compound  symmetry  case  method  remark  result  experimental value
IrNbPb  F-43m  -  GGA-PBEsol  -  mean atomic volume 20.4 Å³/atom  -
ordered Sr₀.₅Ca₀.₅SnTe₂  P2/m  -  GGA-PBEsol  -  ΔEf -0.94 eV atom⁻¹  -
amorphous Sn52In26Ga22 oxide  -  -  r²SCAN+rVV10  a learned potential made the glass; this method failed its lab check; its conductivities tend to be low  kAF (T = 600 K) 0.922 W/mK  -
Cu₃ScTe₃  R-3  -  r²SCAN  -  bulk/shear modulus ratio 2.21; longitudinal speed of sound 3.56 km s⁻¹; vt 1.89 km s⁻¹; average sound velocity 2.12 km s⁻¹; Debye temperature θD 223 K; κph,min 0.51 W/mK  -
SbSe₄Sn₅  I4/m  -  r²SCAN+rVV10  -  ε2 at 0.5 eV excluding the intraband (Drude) term 29; ε2 at 0.75 eV excluding the intraband (Drude) term 22; ε2 at 1 eV excluding the intraband (Drude) term 26; ε2 at 1.25 eV excluding the intraband (Drude) term 32; ε2 at 1.5 eV excluding the intraband (Drude) term 35; ε2 at 2 eV excluding the intraband (Drude) term 43  -
Ba₃Ga₈Pt₃  Immm  -  r²SCAN  -  average Bader volume of Ba 26.4 Å³; average Bader volume of Pt 25.8 Å³; average Bader volume of Ga 20.2 Å³  -
AlGeTa  F222  -  r²SCAN  -  reflectance dip wavelength 410 nm; R_min at the reflectivity dip 40 %  -
As₂Ge  Pbam  -  HSE06 + spin-orbit coupling  -  intrinsic carrier concentration ni at T = 600 K 2.8e+14 cm⁻³; intrinsic carrier concentration ni at T = 900 K 3.9e+16 cm⁻³  -
monoclinic AgCNS  -  -  HSE  -  theoretical electronic band gap 3.53 eV  AgCNS (C2/c): band gap 3.4 eV (powder, nanostructure, diffuse reflectance)
V3Se4  C2/m  -  r²SCAN  -  logarithmic derivative of the magnetic moment with respect to volume 0.53; inverse volume compressibility 71.0 GPa  -
ordered In₀.₅Ga₀.₅Al₂NAs₂  C2/m  -  r²SCAN  -  mean bond length between the N site and its 6 nearest neighbours 2.216 angstrom  -
SrPdSi  P213  (210) surface  r²SCAN  -  work function Φ 3.54 eV  -